Q: What does r²SCAN give for GaAlO3 (space group Pna2_1)?
A: The CV at 50 K is 6.5 J/(mol K), the CV at 100 K is 25.5 J/(mol K), the CV at 200 K is 62.5 J/(mol K), the CV at 298 K is 86.0 J/(mol K), the CV at 600 K is 112.0 J/(mol K) and the CV at 1000 K is 120.0 J/(mol K).

Q: What does PBEsol+DMFT give for BaLa2Fe (space group R-3m)?
A: The electronic specific heat coefficient Cel/T is 11.824 mJ/(mol K²).

Q: What does r2SCAN+U+rVV10 give for Tl2MnBr4Cl (space group P4/mmm)?
A: The distance to the convex hull is 77 meV/atom, the Fermi-level density of states is 0.16 per eV per atom, the bare linear specific-heat coefficient γb is 2.96 mJ/(mol K²), the ρ_calc is 5.46 g/cm³ and the formation enthalpy with spin-orbit coupling is -0.937 eV/atom.

Task: estimate the r²SCAN result for TaPt6In (space group P4/mmm).
Answer: distance to the convex hull 0.0 meV/atom, crystal binding energy relative to isolated atoms 6.21 eV/atom, Fermi-level density of states 0.14 per eV per atom, bare linear specific-heat coefficient γb 2.64 mJ/(mol K²), ρ_calc 19.13 g/cm³ and formation enthalpy with spin-orbit coupling -0.630 eV/atom

Q: What does r2SCAN+rVV10 give for Cs2NpSe4 (space group I4/mmm)?
A: The distance to the convex hull is 118 meV/atom, the crystal binding energy relative to isolated atoms is 3.76 eV/atom, the Fermi-level density of states is 0.42 per eV per atom, the bare linear specific-heat coefficient γb is 6.93 mJ/(mol K²), the ρ_calc is 5.21 g/cm³ and the formation enthalpy with spin-orbit coupling is -1.313 eV/atom.

Q: What does r²SCAN give for Ba2La2ZnW2O12 (space group R-3)?
A: The CV at 50 K is 91 J/(mol K), the CV at 100 K is 198 J/(mol K), the CV at 200 K is 319 J/(mol K), the CV at 298 K is 380 J/(mol K), the CV at 600 K is 445 J/(mol K) and the CV at 1000 K is 464 J/(mol K).

Q: What does r2SCAN+rVV10 give for Ba3Ta2O7 (space group Cmmm)?
A: The distance to the convex hull is 78 meV/atom, the crystal binding energy relative to isolated atoms is 6.72 eV/atom, the Fermi-level density of states is 0.38 per eV per atom, the bare linear specific-heat coefficient γb is 10.9 mJ/(mol K²), the ρ_calc is 6.70 g/cm³ and the formation enthalpy with spin-orbit coupling is -3.107 eV/atom.

Task: estimate the r2SCAN+rVV10 result for MgBeSn2As4 (space group I-4).
Answer: vib. entropy (50 K) 32.0 J/(mol K), vib. entropy (100 K) 88.8 J/(mol K), vib. entropy (200 K) 185.6 J/(mol K), vib. entropy (298 K) 253.6 J/(mol K), vib. entropy (600 K) 385.6 J/(mol K) and vib. entropy (1000 K) 486.4 J/(mol K)

Q: What does PBEsol+DMFT give for the (100) surface of V2O3 (space group C2/m) (5.0 Å film)?
A: The electronic specific heat coefficient Cel/T is 33.280 mJ/(mol K²).

Q: What does r²SCAN give for SrAu2(SO4)4 (space group Fddd)?
A: The CV at 50 K is 94 J/(mol K), the CV at 100 K is 179 J/(mol K), the CV at 200 K is 294 J/(mol K), the CV at 298 K is 370 J/(mol K), the CV at 600 K is 490 J/(mol K) and the CV at 1000 K is 538 J/(mol K).

Task: estimate the r2SCAN+U+rVV10 result for Co2RhBr8 (space group C2/m).
Answer: distance to the convex hull 112 meV/atom, Fermi-level density of states 0.39 per eV per atom, bare linear specific-heat coefficient γb 10.2 mJ/(mol K²) and ρ_calc 4.72 g/cm³

Task: estimate the PBEsol+DMFT result for Ti6Al3CN2 (space group C2/m).
Answer: electronic specific heat coefficient Cel/T 18.22 mJ/(mol K²)

Task: estimate the r²SCAN result for MgRu4Si3 (space group P4/mmm).
Answer: distance to the convex hull 0.0 meV/atom, crystal binding energy relative to isolated atoms 5.69 eV/atom, Fermi-level density of states 0.41 per eV per atom, bare linear specific-heat coefficient γb 7.84 mJ/(mol K²) and ρ_calc 8.38 g/cm³

Task: estimate the r²SCAN result for MoCo2Zn (space group Fm-3m).
Answer: distance to the convex hull 70 meV/atom, crystal binding energy relative to isolated atoms 4.10 eV/atom, Fermi-level density of states 0.26 per eV per atom, bare linear specific-heat coefficient γb 2.44 mJ/(mol K²) and ρ_calc 9.40 g/cm³

Task: estimate the r²SCAN result for Mg2CoH5 (magnesium cobalt hydride) (space group P4/nmm).
Answer: vib. entropy (50 K) 3.2 J/(mol K), vib. entropy (100 K) 19.2 J/(mol K), vib. entropy (200 K) 59.2 J/(mol K), vib. entropy (298 K) 94.4 J/(mol K), vib. entropy (600 K) 181.6 J/(mol K) and vib. entropy (1000 K) 263.2 J/(mol K)

Task: estimate the r²SCAN result for Ca2Au4InGa3 (space group P-4m2).
Answer: distance to the convex hull 8 meV/atom, crystal binding energy relative to isolated atoms 3.47 eV/atom, Fermi-level density of states 0.40 per eV per atom, bare linear specific-heat coefficient γb 9.3 mJ/(mol K²), ρ_calc 9.39 g/cm³ and formation enthalpy with spin-orbit coupling -0.613 eV/atom

Task: estimate the r²SCAN result for Ca2NiPdN (space group P4/mmm).
Answer: distance to the convex hull 42 meV/atom, crystal binding energy relative to isolated atoms 4.22 eV/atom, Fermi-level density of states 0.36 per eV per atom, bare linear specific-heat coefficient γb 4.25 mJ/(mol K²) and ρ_calc 4.93 g/cm³

Task: estimate the r²SCAN result for BaPdGeSi2 (space group I4mm).
Answer: distance to the convex hull 54 meV/atom, crystal binding energy relative to isolated atoms 4.39 eV/atom, Fermi-level density of states 0.33 per eV per atom, bare linear specific-heat coefficient γb 3.95 mJ/(mol K²) and ρ_calc 5.99 g/cm³

Q: What does r2SCAN+U give for Zn2FeRh3O8 (space group R-3m)?
A: The vib. entropy (50 K) is 11 J/(mol K), the vib. entropy (100 K) is 52 J/(mol K), the vib. entropy (200 K) is 151 J/(mol K), the vib. entropy (298 K) is 244 J/(mol K), the vib. entropy (600 K) is 451 J/(mol K) and the vib. entropy (1000 K) is 620 J/(mol K).

Task: estimate the PBEsol+DMFT result for the (111) surface of La2NiGa6 (space group Fm-3m) (5.1 Å film).
Answer: electronic specific heat coefficient Cel/T 23.166 mJ/(mol K²)

Q: What does r²SCAN give for VMo5 (space group Cmmm)?
A: The distance to the convex hull is 6 meV/atom, the crystal binding energy relative to isolated atoms is 5.54 eV/atom, the Fermi-level density of states is 0.49 per eV per atom, the bare linear specific-heat coefficient γb is 7.02 mJ/(mol K²) and the ρ_calc is 9.64 g/cm³.

Task: estimate the r²SCAN result for La2CePuN4 (space group P2/m).
Answer: distance to the convex hull 13 meV/atom, crystal binding energy relative to isolated atoms 5.85 eV/atom, Fermi-level density of states 0.50 per eV per atom, bare linear specific-heat coefficient γb 9.52 mJ/(mol K²), ρ_calc 8.83 g/cm³ and formation enthalpy with spin-orbit coupling -1.590 eV/atom

Q: What does r²SCAN give for La7Rh3 (space group P63mc)?
A: The vib. entropy (50 K) is 121 J/(mol K), the vib. entropy (100 K) is 260 J/(mol K), the vib. entropy (200 K) is 423 J/(mol K), the vib. entropy (298 K) is 521 J/(mol K), the vib. entropy (600 K) is 694 J/(mol K) and the vib. entropy (1000 K) is 822 J/(mol K).

Task: estimate the r²SCAN result for Ca4Rh2Zn3 (space group C2/m).
Answer: distance to the convex hull 16 meV/atom, crystal binding energy relative to isolated atoms 3.03 eV/atom, Fermi-level density of states 0.50 per eV per atom, bare linear specific-heat coefficient γb 10.62 mJ/(mol K²) and ρ_calc 4.46 g/cm³

Q: What does r2SCAN+rVV10 give for Zn2Sn2Sb3P (space group C2)?
A: The vib. entropy (50 K) is 49.6 J/(mol K), the vib. entropy (100 K) is 123.2 J/(mol K), the vib. entropy (200 K) is 233.6 J/(mol K), the vib. entropy (298 K) is 306.4 J/(mol K), the vib. entropy (600 K) is 442.4 J/(mol K) and the vib. entropy (1000 K) is 543.2 J/(mol K).

Q: What does r2SCAN+rVV10 give for SrY5Bi6 (space group C2/m)?
A: The distance to the convex hull is 25 meV/atom, the crystal binding energy relative to isolated atoms is 4.34 eV/atom, the Fermi-level density of states is 0.21 per eV per atom, the bare linear specific-heat coefficient γb is 6.0 mJ/(mol K²), the ρ_calc is 7.67 g/cm³ and the formation enthalpy with spin-orbit coupling is -1.096 eV/atom.

Task: estimate the PBEsol+DMFT result for LuCu6N8 (space group Fm-3m).
Answer: electronic specific heat coefficient Cel/T 33.62 mJ/(mol K²)

Task: estimate the PBEsol+DMFT result for CoPt3 (space group C2/m) (+1.2% equibiaxial strain in (001)).
Answer: electronic specific heat coefficient Cel/T 78.84 mJ/(mol K²)

Q: What does PBEsol+DMFT give for CoNi5 (space group P-62m) (-2% equibiaxial strain in (0001))?
A: The electronic specific heat coefficient Cel/T is 131.04 mJ/(mol K²).

Task: estimate the r²SCAN result for TiCoRh4Zn2 (space group P4/mmm).
Answer: distance to the convex hull 38 meV/atom, crystal binding energy relative to isolated atoms 4.79 eV/atom, Fermi-level density of states 0.63 per eV per atom, bare linear specific-heat coefficient γb 11.76 mJ/(mol K²) and ρ_calc 9.99 g/cm³

Task: estimate the r2SCAN+rVV10 result for Ba2SrLaSe4 (space group P2/m).
Answer: distance to the convex hull 26 meV/atom, crystal binding energy relative to isolated atoms 5.02 eV/atom, Fermi-level density of states 0.27 per eV per atom, bare linear specific-heat coefficient γb 5.12 mJ/(mol K²) and ρ_calc 5.28 g/cm³

Task: estimate the PBEsol+DMFT result for NbAs (niobium arsenide) (space group Cmcm).
Answer: electronic specific heat coefficient Cel/T 2.218 mJ/(mol K²)
Experiment gives NbAs (I41md) a Sommerfeld coefficient of 0.09 mJ/(mol K²) (below 7 K, by thermal relaxation calorimetry, on three single crystals together).